formula; space group; system; expt.; theory; remark; highest-frequency Γ mode without LO–TO splitting [cm⁻¹]
tetragonal PbSiGe6; I-4; -; -; GGA-PBEsol; without LO-TO splitting; 353
stannite-type Cu2CoSnS4; -; -; -; r²SCAN; without LO-TO splitting; 343
trigonal Ag2In2Sb; P-3m1; -; -; BEEF-vdW; "doubtful: it relaxed to a cell whose proportions differ from the given one's by over 8%; without LO-TO splitting"; 101
rutile GeO2; P42/mnm; +3% shear strain between [001] and [110]; unstrained GeO2 (rutile, P42/mnm): highest zone-centre phonon 870 cm⁻¹ (single crystal, nonpolarized backscattering Raman); r²SCAN; without LO-TO splitting; 856